r²SCAN+rVV10 and r²SCAN run on HgCdS2 (P-4m2) finished: elastic constant C11 = 88.3 GPa, elastic constant C12 = 43.0 GPa, elastic constant C13 = 57.5 GPa, elastic constant C33 = 71.7 GPa, elastic constant C44 = 21.5 GPa, elastic constant C66 = 7.7 GPa
r²SCAN+rVV10 with HSE06 band edges run on film of I41/amd scandium vanadate (101) on Fm-3m barium oxide (100) finished: valence band offset of ScVO4 with respect to BaO = -2.85 eV, conduction band offset of ScVO4 with respect to BaO = -1.94 eV
r²SCAN+rVV10 run on glassy Ge49Se40Te11 (remark: a learned potential made the glass) finished: specific heat capacity in the harmonic approximation at 500 K = 0.302 kJ/(kg K), specific heat capacity in the harmonic approximation at 600 K = 0.304 kJ/(kg K)
optPBE-vdW run on rock-salt BaO finished: Hill-averaged Poisson ratio = 0.280, polycrystalline longitudinal elastic wave velocity vl = 4.521 km/s, transverse acoustic velocity vT in polycrystalline form = 2.499 km/s, Debye temperature derived from elastic moduli = 297.4 K; vs experiment: Poisson's ratio = 0.297 (isotropic average of measured elastic constants), longitudinal speed of sound = 4.489 km/s (rock salt, 280 K, adiabatic, Hill average of single-crystal constants, ultrasonic pulse), transverse speed of sound = 2.43 km/s (rock salt, 298 K, adiabatic, Hill average of single-crystal constants, ultrasonic pulse), Debye temperature = 296.4 K (rock salt, 280 K, from elastic constants, Hill average of single-crystal constants)
HSE06 + spin-orbit coupling run on MgCd2Se2S (Cmc21), holes finished: S (600 K, doping 1e+18 cm⁻³) = 651 μV K⁻¹, S (600 K, doping 1e+19 cm⁻³) = 453 μV K⁻¹, S (600 K, doping 1e+20 cm⁻³) = 261 μV K⁻¹, S (600 K, doping 1e+21 cm⁻³) = 104 μV K⁻¹
optB86b-vdW run on ZnSe (P4/nmm, #129) finished: atomic volume = 22.3 Å3/atom; vs experiment: ZnSe (F-43m): volume = 22.76 Å³/atom (diffraction)
MACE-MPA-0 (machine-learned potential) run on Y8O5N (C222, #21) finished: transverse acoustic velocity vT in polycrystalline form = 3.256 km/s, Debye temperature derived from elastic moduli = 422.5 K
r²SCAN with HSE06 band edges run on SrLuCuS3 (Cmcm, #63), point defect Zr_Lu (remark: further charges may be stable) finished: (+1/0) level relative to the valence band maximum = 1.64 eV, donor ionization energy (+1/0) = 0.63 eV
r²SCAN+rVV10 run on I4/mcm Ta2Ni(101) on F-43m BN(110) (remark: this method failed a lab check: work of separation) finished: ideal work of separation = 2.68 J/m^2
r²SCAN+rVV10 run on Pt2SnSe6 (C2/m), at 300 K finished: lattice thermal conductivity = 20 W/(m K), phonon thermal conductivity of the isotopically pure crystal = 20 W/(m K), lattice thermal conductivity at a crystallite size of 100 nm = 9.5 W/(m K), thermal diffusivity of the lattice = 12 mm²/s, ρc_v = 1.67 MJ/(m³ K), heat-capacity-weighted anharmonic phonon linewidth as a percentage of frequency = 0.46
r²SCAN run on FrMgAlF6 (Imma) finished: main component Vzz of the EFG tensor at Fr = 1.87 ×10²¹ V/m², electric field gradient asymmetry η at the francium nucleus = 0.00, main component Vzz of the EFG tensor at Mg = -1.24 ×10²¹ V/m², electric field gradient asymmetry η at the magnesium nucleus = 0.17, abs(CQ) for Mg = 5.96 MHz, frequency of the uppermost Mg NQR line = 1.78 MHz
r²SCAN+rVV10 run on amorphous La63Al19Hf9Y9 oxynitride with 32% N (remark: a learned potential made the glass) finished: material density = 6.040 g cm⁻³, elastic modulus = 83.087 GPa, average cation coordination number = 5.656, average nearest-neighbor bond length = 2.361 Å, per-atom formation energy = -2.888 eV/atom
HSE06 run on VOF (Pnma, #62) finished: maximum absolute local magnetic moment on V (atomic-sphere integration) = 1.60 Bohr magnetons
r²SCAN+rVV10 run on I41/amd Sn(100) on Cmcm CaAg(111), fit 4 finished: ideal work of separation = 1.53 J/m^2, shortest interfacial contact distance = 2.82 Å, contact potential difference V_CPD = 0.917 eV
HSE06 run on K2Mg3AcF12 (R-3m, #166) finished: maximum absolute local magnetic moment on F (atomic-sphere integration) = 0.16 Bohr magnetons
r²SCAN run on Bi2MgO5 (Pbca, #61) finished: valence-band separation Ev1 − Ev2 = 0.00 eV
r²SCAN run on Sc2IrAl8 (P4/mmm, #123) finished: real part ε1 of the complex permittivity for 633 nm light = 3.6, imaginary relative permittivity (2nk) at 633 nm = 26
r²SCAN shifted to the HSE06 gap run on Na2VO2(PO4) (P21/c) finished: static index of refraction (electronic only) = 1.70, high-frequency dielectric constant ε∞ = 2.89, index of refraction n for 589 nm light = 1.73, optical birefringence (λ → ∞) = 0.045, birefringence Δn at 589 nm = 0.051, Abbe value = 33
OFR2 run on Pt7In (Fm-3m, #225), point defect Ge_In, substitution level 1/4 (remark: doubtful: it includes the strain energy of another functional's geometry) finished: energy of substitution = 0.57 eV
r²SCAN run on La2PdPt4As3 (P-4m2, #115) finished: N(EF) with SOC = 0.51 per eV per atom
r²SCAN+rVV10 run on InGaThBr6 (P-31c, #163) finished: hull distance = 84 meV atom⁻¹, crystal binding energy relative to isolated atoms = 3.65 eV/atom, D_calc = 4.42 g cm⁻³, DFT+SOC formation energy = -1.323 eV/atom
M11 run on Ru2Ge3 (R-3c, #167) (remark: doubtful) finished: calculated direct gap Eg,dir = 5.397 eV; vs experiment: Ru2Ge3 (tetragonal high-temperature phase, P-4c2): band gap = 0.34 eV (high-temperature phase, gap derived from resistivity, resistivity vs temperature)
r²SCAN run on YMgSn (I4/mmm) finished: resistivity × MFP, worst axis = 56.9 ×10⁻¹⁶ Ω m²
r²SCAN+U run on CaBiFe2O6 (I4mm, #107) finished: magnetization M = 0.00 Bohr magnetons per atom